Simulation summary

With DFT (r2SCAN), we obtain for Y2Th2Ni8H (space group P-4m2, no. 115) (spin polarization neglected) a formation energy from the elements of -0.33 eV/atom.

With DFT (LDA), we obtain for PdS (space group P63/mmc, no. 194) (using the NiS cell parameters) a lowest zone-center optical phonon frequency (negative if imaginary) of 142.2 cm^-1.

With r2SCAN+rVV10, we obtain for IrTe2 (space group P-3m1, no. 164) an exfoliation energy (E_exf) of 47.4 meV/Å^2 and an exfoliation energy per unit area without the van der Waals term of 27.0 meV/Å^2.

With DFT (r2SCAN), we obtain for MgCrN2 (space group P63/mmc) (no spin) a calculated electronic band gap of 0.10 eV.

Calculations on white tin (Sn) (biaxial ε∥ = -1.6%, (001) plane) with PBEsol+SOC yield a DOS near EF (about ±0.2 eV) of 0.446 states/eV per atom and an average vF of 12.88 10⁵ m/s.

Calculations on CrB-type CaSi (space group Cmcm) (+1.6% biaxial strain in the (001) plane, other dimensions held) with DFT (PBEsol) (remark: without LO-TO splitting) yield a top zone-centre optical mode of 376 cm^-1. When CaSi (Cmcm) is measured, the highest zone-centre phonon is 355.9 cm⁻¹ (film, micro-Raman at room temperature).

With r2SCAN+rVV10, we obtain for K2PtAs2 (space group Cmcm, no. 63) a highest zone-centre vibrational wavenumber excluding the longitudinal-optical (LO) shift of 290 cm^-1.

With DFT (PBEsol), we obtain for zinc-blende CdSe (space group F-43m, no. 216) a hole effective mass (harmonic mean over directions) of 0.124 m_e, an arithmetic mean of the Voigt and Reuss shear moduli of 15.35 GPa, a Hill-averaged Young's modulus of 41.95 GPa, an elastic stiffness c11 of 63.83 GPa and an elastic stiffness c12 of 46.39 GPa. In experiments on CdSe (F-43m), the Young's modulus is 53 GPa (film, on GaSb (211)B substrate, nanoindentation). In experiments on CdSe (P63mc), the hole mass is 0.6 m_e (density-of-states) and the shear modulus is 15 GPa (polycrystal, 298 K).

Calculations on a freestanding sheet of 3R-TaS2 (4L) with rev-vdW-DF2 yield a cleavage energy of 0.40 J/m^2.

Calculations on the ZrSiC2(11-20) surface (space group R3m, no. 160) (thickness t = 9.9 Å) with optB88-vdW yield a surface IP of 3.58 eV.

With DFT (LDA), we obtain for Zr3MoAl2N2 (space group P3m1, no. 156) (remark: doubtful: it includes the strain energy of another functional's geometry) a formation energy from the elements of -1.21 eV/atom.

With DFT (r2SCAN), we obtain for Li2AuO2 (space group I4/mmm, no. 139) a calculated electronic band gap of 0.00 eV.

With PW91, we obtain for TiMoN (space group I41md, no. 109) (remark: doubtful: it includes the strain energy of another functional's geometry) a formation energy from the elements of -0.85 eV/atom.

With DFT (LDA), we obtain for a neutral Ge vacancy (site 6 of 9) in Ge9Si (space group Cm) (30-atom cell) a maximum spin magnetic moment on a single atom of 0.000 μB.

Calculations on galena (PbS) (space group Fm-3m) (+1.5% biaxial strain in the (111) plane) with PET-MAD-S 1.6 (machine-learned potential) yield a mean atomic volume of 27.1 Å^3/atom. When unstrained PbS (Fm-3m) is measured, the volume is 26.06 Å³/atom (250 K, diffraction).

Calculations on a freestanding sheet of Ge2SSe (space group P21/m, no. 11) (4L) with rev-vdW-DF2 (remark: doubtful) yield a cleavage energy of 0.43 J/m^2.

With DFT (r2SCAN), we obtain for Th2RuGe2 (space group C2/m, no. 12) a mean atomic volume of 23.0 Å^3/atom.

Calculations on TbNi2B5C (space group Amm2, no. 38) with DFT (PBEsol) yield a ρ_calc of 7.20 g/cm³ and an electronic DOS g(EF) of 0.31 per eV per atom.

With DFT (r2SCAN), we obtain for CoAlO3 (space group R3c, no. 161) a mean atomic volume of 8.5 Å^3/atom.

With DFT (r2SCAN), we obtain for the TbCo2Si2(001) surface (space group I4/mmm, no. 139) (alternative termination, non-spin-polarized) a WF of 2.69 eV.

With DFT (r2SCAN), we obtain for Li7Ti10Ni10Al11 (space group P-4m2) a mean atomic volume of 13.3 Å^3/atom.

With r2SCAN+rVV10, we obtain for Cd(OH)Cl·4H2O (space group P1, no. 1) an E_compound − E_competing phases of 33 meV atom⁻¹.

Calculations on the scheelite-type CaMoO4(001) surface (thickness t = 5.8 Å) with MS2 yield a conduction band minimum below the vacuum level of 3.81 eV.

With DFT (PBE), we obtain for CsNaCl2 (space group Fddd, no. 70) a mean atomic volume of 36.5 Å^3/atom.